Simulation summary

DFT (r2SCAN) gives HfNF (Fdd2) a calculated density of 9.55 g/cm^3 and an E_coh per atom of 6.83 eV/atom. r²SCAN+rVV10 gives delta-aluminum oxyhydroxide (Pmn21) a magnetic moment per atom of 0.00 μB/atom. r²SCAN, for the best-conducting or the mean polarisation predicts that cubic TlLiSb (F-43m) has an interband onset energy (interband ε₂ = 1, best-conducting or average polarisation) of 0.31 eV and a first plasmon energy E_p (best-conducting or mean polarisation) of 11.88 eV. r²SCAN+rVV10 predicts that tetragonal cesium tetrafluoroargentate(III) (I4/mcm) has a calculated density of 4.50 g/cm^3, an energy above the convex hull of competing phases of 32 meV per atom and an E_coh per atom of 3.18 eV/atom. DFT (r2SCAN) gives CsRbTe (F-43m) a V/N of 56.3 Å^3/atom. hybrid DFT (HSE06) predicts that SbN (Pnma) has a calculated band gap E_g of 1.73 eV. DFT (r2SCAN) predicts that monoclinic CuAg2BaSe3 (P21/m) has a net transport spin polarization along the majority-spin direction of 0.0 %, a lowest intraband plasma frequency over all polarization directions of 0.43 eV, a free-carrier plasma frequency along the direction where it is highest of 4.24 eV, a ρ_0λ of 47.2 10⁻¹⁶ Ω m², a resistivity–mean free path product along the most favorable axis of 31.1 10⁻¹⁶ Ω m² and a Fermi speed of 10.80 10⁵ m/s. DFT (r2SCAN) gives trigonal Sn2Ir2Mg (P-3m1) a calculated density of 11.42 g/cm^3, an E_coh per atom of 4.84 eV/atom and an electronic DOS g(E_F) of 0.37 per eV per atom. DFT (r2SCAN) predicts that rhombohedral TaSn2AlO6 (R3) has an electron band mass of 1.01 m0. When Si (Fd-3m) at ambient pressure is measured, the volume is 20.02 Å³/atom (diffraction). EDIP (force field) predicts that 2H-silicon (at 8 GPa) has a V/N of 18.5 Å^3/atom. r²SCAN+rVV10 gives triclinic V14Se3S33 (P1) a calculated density of 3.34 g/cm^3, an energy above the convex hull of competing phases of 34 meV per atom, an E_coh per atom of 4.44 eV/atom and an electronic DOS g(E_F) of 0.00 per eV per atom. PW91 predicts that cubic potassium telluride (Fm-3m) has a calculated band gap E_g of 2.19 eV. hybrid DFT (HSE06) gives hexagonal ReAgN2 (P63/mmc) a calculated direct band gap of 1.80 eV. DFT (PBE) gives BaCu2P4 (I4/mmm) a modulus of elasticity in shear of 27 GPa and a modulus of elasticity of 73 GPa. r²SCAN+rVV10 predicts that orthorhombic Ag2CaCl4 (Cmmm) has a calculated density of 3.96 g/cm^3, an energy above the convex hull of competing phases of 29 meV per atom and an E_coh per atom of 3.53 eV/atom. DFT (r2SCAN) predicts that tetragonal AlWTi2 (I4/mmm) has a magnetic moment per atom of 0.00 μB/atom. r²SCAN+rVV10, from the optical spectrum predicts that trigonal thorium dicarbide (P3121) (wavelength: 633, thickness: 10) has a ħω_p (Drude) of 5.14 eV. DFT (PBEsol) predicts that cubic ZnLa (Pm-3m) (at 4 GPa) (remark: without LO-TO splitting) has a highest optical phonon frequency at Γ of 138 cm^-1. r²SCAN+U predicts that K2CoO3 (Cmme) has a maximum local magnetic moment of 2.85 μ_B, a saturation magnetic polarisation J_s of 0.00 T and an energy by which FM order is favored over the best competing order of -333 meV per magnetic atom. PBEsol+DMFT at 600 K with a fixed double counting gives rhombohedral Pd2CoTe2 (R-3m) (double counting: fixed, kelvin: 600) a magnetic-ion share of the DMFT DOS at the gap edge where that share is smaller (0 if gapless or if a wide band sets the gap) of 0.0 %. When unstrained TiN (Fm-3m) is measured, the plasma energy is 7 eV. RPBE gives TiN (Fm-3m) (on the lattice of HfN) an electronic density of states near the Fermi level (within about 0.2 eV) of 0.595 states/eV per atom, a ⟨v_F⟩ of 5.371 10⁵ m/s, a Drude plasma energy ħω_p averaged over directions of 6.264 eV and a directionally averaged resistivity–mean free path product of 6.964 10⁻¹⁶ Ω m². DFT (r2SCAN) gives a neutral In-on-Y antisite (site 1 of 2) in triclinic Al2GaInY2N6 (P1) (36-atom cell, from the pure elements) (remark: doubtful: it includes the strain energy of another functional's geometry) a defect formation energy of 3.23 eV. DFT (r2SCAN) predicts that rhombohedral Y4AsP2 (R-3m) has a magnetic moment per atom of 0.00 μB/atom. DFT (PBEsol) predicts that cubic BeCuPd2 (Fm-3m) has a modulus of elasticity in shear of 63 GPa and a modulus of elasticity of 171 GPa.